With DFT-r2SCAN, we obtain for VNiPt$_{4}$ (space group Cmmm) an energy above the convex hull of 0.0 meV atom⁻¹, a cohesive energy of 5.74 eV/atom, a DOS at E$_{F}$ of 0.90 per eV per atom, a γ$_{band}$ of 12.66 mJ/(mol K²), a density of 17.46 g/cm3 and a spin-orbit-corrected formation energy per atom of -0.387 eV/atom. Calculations on LaZn3Al (space group I4mm) with DFT-r2SCAN yield an energy above the convex hull of 19 meV atom⁻¹, a cohesive energy of 2.81 eV/atom, a DOS at E$_{F}$ of 0.39 per eV per atom, a γ$_{band}$ of 4.60 mJ/(mol K²) and a density of 6.09 g/cm3. Calculations on V$_{6}$FeSi (space group Pm$\bar{3}$) with DFT-r2SCAN yield an energy above the convex hull of 17 meV atom⁻¹, a cohesive energy of 4.95 eV/atom, a DOS at E$_{F}$ of 0.87 per eV per atom, a γ$_{band}$ of 16.32 mJ/(mol K²) and a density of 6.42 g/cm3. With DFT-r2SCAN, we obtain for Ca6Cu2Zn (space group Immm) an energy above the convex hull of 41 meV atom⁻¹, a cohesive energy of 2.49 eV/atom, a DOS at E$_{F}$ of 0.87 per eV per atom, a γ$_{band}$ of 18.45 mJ/(mol K²) and a density of 2.72 g/cm3. Calculations on MgZr3N (space group Pmmm) with DFT-r2SCAN yield an energy above the convex hull of 50 meV atom⁻¹, a cohesive energy of 5.50 eV/atom, a DOS at E$_{F}$ of 0.48 per eV per atom, a γ$_{band}$ of 5.65 mJ/(mol K²) and a density of 5.42 g/cm3. Calculations on Rb$_{2}$Al$_{2}$Sb$_{3}$ (space group C2/m) with r²SCAN+rVV10 yield an energy above the convex hull of 56 meV atom⁻¹, a cohesive energy of 2.91 eV/atom, a DOS at E$_{F}$ of 0.21 per eV per atom, a γ$_{band}$ of 3.50 mJ/(mol K²), a density of 4.13 g/cm3 and a spin-orbit-corrected formation energy per atom of -0.401 eV/atom. Calculations on AgAuIn$_{2}$ (space group Amm2) with DFT-r2SCAN yield an energy above the convex hull of 92 meV atom⁻¹, a cohesive energy of 2.91 eV/atom, a DOS at E$_{F}$ of 0.30 per eV per atom, a γ$_{band}$ of 2.80 mJ/(mol K²), a density of 10.52 g/cm3 and a spin-orbit-corrected formation energy per atom of -0.143 eV/atom. Calculations on Cu$_{5}$AgAl$_{2}$ (space group Pbam) with DFT-r2SCAN yield an energy above the convex hull of 70 meV atom⁻¹, a cohesive energy of 3.81 eV/atom, a DOS at E$_{F}$ of 0.29 per eV per atom, a γ$_{band}$ of 5.36 mJ/(mol K²) and a density of 7.74 g/cm3. With DFT-r2SCAN, we obtain for Ag2ZnGa2 (space group Cmc21) an energy above the convex hull of 79 meV atom⁻¹, a cohesive energy of 2.53 eV/atom, a DOS at E$_{F}$ of 0.23 per eV per atom, a γ$_{band}$ of 2.70 mJ/(mol K²) and a density of 8.24 g/cm3. Calculations on Zr$_{2}$IrSi$_{2}$ (space group P4/mbm) with DFT-r2SCAN yield an energy above the convex hull of 13 meV atom⁻¹, a cohesive energy of 6.67 eV/atom, a DOS at E$_{F}$ of 0.45 per eV per atom, a γ$_{band}$ of 5.30 mJ/(mol K²), a density of 8.61 g/cm3 and a spin-orbit-corrected formation energy per atom of -1.094 eV/atom. Calculations on Li$_{3}$FeP$_{8}$O$_{24}$ (space group C2) with r²SCAN+U yield an energy above the convex hull of 71 meV atom⁻¹, a DOS at E$_{F}$ of 0.27 per eV per atom, a γ$_{band}$ of 22.7 mJ/(mol K²) and a density of 2.80 g/cm3. With DFT-r2SCAN, we obtain for Ba3Pt3In (space group C2/m) an energy above the convex hull of 42 meV atom⁻¹, a cohesive energy of 4.47 eV/atom, a DOS at E$_{F}$ of 0.46 per eV per atom, a γ$_{band}$ of 7.49 mJ/(mol K²), a density of 9.12 g/cm3 and a spin-orbit-corrected formation energy per atom of -0.776 eV/atom. Calculations on AuBi$_{2}$Sb$_{2}$ (space group C2/m) with r²SCAN+rVV10 yield an energy above the convex hull of 62 meV atom⁻¹, a cohesive energy of 2.87 eV/atom, a DOS at E$_{F}$ of 0.48 per eV per atom, a γ$_{band}$ of 5.65 mJ/(mol K²), a density of 10.2 g/cm3 and a spin-orbit-corrected formation energy per atom of 0.023 eV/atom. Calculations on MgGaSnS4 (space group Imma) with DFT-r2SCAN yield an energy above the convex hull of 94 meV atom⁻¹, a cohesive energy of 3.67 eV/atom, a DOS at E$_{F}$ of 0.24 per eV per atom, a γ$_{band}$ of 3.92 mJ/(mol K²), a density of 3.82 g/cm3 and a spin-orbit-corrected formation energy per atom of -0.859 eV/atom. Calculations on Pt$_{3}$Ag (space group P4/mmm) with DFT-r2SCAN yield an energy above the convex hull of 51 meV atom⁻¹, a cohesive energy of 4.97 eV/atom, a DOS at E$_{F}$ of 1.00 per eV per atom, a γ$_{band}$ of 9.40 mJ/(mol K²), a density of 18.28 g/cm3 and a spin-orbit-corrected formation energy per atom of 0.010 eV/atom. With DFT-r2SCAN, we obtain for Nb$_{4}$NiB (space group P4/mcc) an energy above the convex hull of 55 meV atom⁻¹, a cohesive energy of 6.42 eV/atom, a DOS at E$_{F}$ of 0.54 per eV per atom, a γ$_{band}$ of 7.56 mJ/(mol K²) and a density of 8.35 g/cm3. Calculations on CaNi$_{2}$Cu (space group R$\bar{3}$m) with DFT-r2SCAN yield an energy above the convex hull of 2 meV atom⁻¹, a cohesive energy of 3.94 eV/atom, a DOS at E$_{F}$ of 0.62 per eV per atom, a γ$_{band}$ of 5.84 mJ/(mol K²) and a density of 6.31 g/cm3. With DFT-r2SCAN, we obtain for YbCoIn5 (space group P4/mmm) an energy above the convex hull of 0.0 meV atom⁻¹, a cohesive energy of 2.96 eV/atom, a DOS at E$_{F}$ of 0.35 per eV per atom, a γ$_{band}$ of 5.81 mJ/(mol K²), a density of 8.68 g/cm3 and a spin-orbit-corrected formation energy per atom of -0.289 eV/atom. In the lab, YbCoIn5 (P4/mmm) shows a Sommerfeld coefficient of 11.62 mJ/(mol K²) (at a low temperature, from the heat capacity, on a single crystal). With DFT-r2SCAN, we obtain for Y$_{3}$ScP$_{4}$ (space group P2/c) an energy above the convex hull of 22 meV atom⁻¹, a cohesive energy of 5.55 eV/atom, a DOS at E$_{F}$ of 0.08 per eV per atom, a γ$_{band}$ of 1.52 mJ/(mol K²) and a density of 4.12 g/cm3. Calculations on HfPdPt$_{6}$ (space group P4/mmm) with DFT-r2SCAN yield an energy above the convex hull of 0.0 meV atom⁻¹, a cohesive energy of 6.18 eV/atom, a DOS at E$_{F}$ of 0.85 per eV per atom, a γ$_{band}$ of 16.08 mJ/(mol K²), a density of 19.32 g/cm3 and a spin-orbit-corrected formation energy per atom of -0.595 eV/atom. Calculations on Th2Zn17-type Pr$_{2}$Fe$_{17}$ (space group R$\bar{3}$m) with DFT-r2SCAN yield an energy above the convex hull of 69 meV atom⁻¹, a DOS at E$_{F}$ of 0.68 per eV per atom, a γ$_{band}$ of 30.4 mJ/(mol K²), a density of 7.54 g/cm3 and a net magnetic moment excluding 4f moments of 43.74 μB per formula unit. In the lab, it shows a density of 7.711 g/cm³ (Th2Zn17 type, X-ray density). Calculations on TaAgAl2 (space group P4/mmm) with DFT-r2SCAN yield an energy above the convex hull of 137 meV atom⁻¹, a cohesive energy of 4.63 eV/atom, a DOS at E$_{F}$ of 0.24 per eV per atom, a γ$_{band}$ of 2.24 mJ/(mol K²), a density of 8.85 g/cm3 and a spin-orbit-corrected formation energy per atom of -0.128 eV/atom. Calculations on Li$_{4}$LaBi$_{2}$ (space group P4$_{2}$/mnm) with DFT-r2SCAN yield an energy above the convex hull of 30 meV atom⁻¹, a cohesive energy of 2.84 eV/atom, a DOS at E$_{F}$ of 0.30 per eV per atom, a γ$_{band}$ of 4.97 mJ/(mol K²), a density of 5.85 g/cm3 and a spin-orbit-corrected formation energy per atom of -0.711 eV/atom. With DFT-r2SCAN, we obtain for CaMn$_{4}$S$_{8}$ (space group R$\bar{3}$m) an energy above the convex hull of 98 meV atom⁻¹, a cohesive energy of 3.97 eV/atom, a DOS at E$_{F}$ of 0.31 per eV per atom, a γ$_{band}$ of 9.4 mJ/(mol K²) and a density of 3.23 g/cm3. With r²SCAN+rVV10, we obtain for Y$_{6}$PdBi$_{2}$ (space group P$\bar{6}$2m) an energy above the convex hull of 0.0 meV atom⁻¹, a cohesive energy of 4.70 eV/atom, a DOS at E$_{F}$ of 0.59 per eV per atom, a γ$_{band}$ of 12.51 mJ/(mol K²), a density of 6.90 g/cm3 and a spin-orbit-corrected formation energy per atom of -0.726 eV/atom. With DFT-r2SCAN, we obtain for Pd$_{6}$Cu$_{5}$S (space group Immm) an energy above the convex hull of 59 meV atom⁻¹, a cohesive energy of 4.04 eV/atom, a DOS at E$_{F}$ of 0.35 per eV per atom, a γ$_{band}$ of 9.8 mJ/(mol K²) and a density of 10.18 g/cm3. With DFT-r2SCAN, we obtain for Co$_{3}$AuSi$_{6}$ (space group R$\bar{3}$m) an energy above the convex hull of 53 meV atom⁻¹, a cohesive energy of 4.87 eV/atom, a DOS at E$_{F}$ of 0.39 per eV per atom, a γ$_{band}$ of 9.1 mJ/(mol K²), a density of 6.71 g/cm3 and a spin-orbit-corrected formation energy per atom of -0.312 eV/atom. With DFT-r2SCAN, we obtain for La$_{2}$Y$_{3}$Pt$_{2}$ (space group C2/m) an energy above the convex hull of 27 meV atom⁻¹, a cohesive energy of 5.33 eV/atom, a DOS at E$_{F}$ of 0.89 per eV per atom, a γ$_{band}$ of 14.70 mJ/(mol K²), a density of 7.71 g/cm3 and a spin-orbit-corrected formation energy per atom of -0.806 eV/atom. With DFT-r2SCAN, we obtain for Y2Ag3Zn (space group Pmm2) an energy above the convex hull of 47 meV atom⁻¹, a cohesive energy of 3.36 eV/atom, a DOS at E$_{F}$ of 0.66 per eV per atom, a γ$_{band}$ of 9.36 mJ/(mol K²) and a density of 7.31 g/cm3. With DFT-r2SCAN, we obtain for Na3Li2IrO6 (space group C2/m) an energy above the convex hull of 12 meV atom⁻¹, a cohesive energy of 4.06 eV/atom, a DOS at E$_{F}$ of 0.43 per eV per atom, a γ$_{band}$ of 12.1 mJ/(mol K²), a density of 4.96 g/cm3 and a spin-orbit-corrected formation energy per atom of -1.524 eV/atom. Calculations on Ti$_{8}$Co$_{3}$Al$_{4}$ (space group P$\bar{4}$m2) with DFT-r2SCAN yield an energy above the convex hull of 88 meV atom⁻¹, a cohesive energy of 4.74 eV/atom, a DOS at E$_{F}$ of 0.60 per eV per atom, a γ$_{band}$ of 21.3 mJ/(mol K²) and a density of 4.79 g/cm3. Calculations on HfZr$_{3}$Sb$_{2}$P$_{2}$ (space group P3m1) with DFT-r2SCAN yield an energy above the convex hull of 0.0 meV atom⁻¹, a cohesive energy of 5.66 eV/atom, a DOS at E$_{F}$ of 0.24 per eV per atom, a γ$_{band}$ of 4.48 mJ/(mol K²), a density of 7.45 g/cm3 and a spin-orbit-corrected formation energy per atom of -1.245 eV/atom.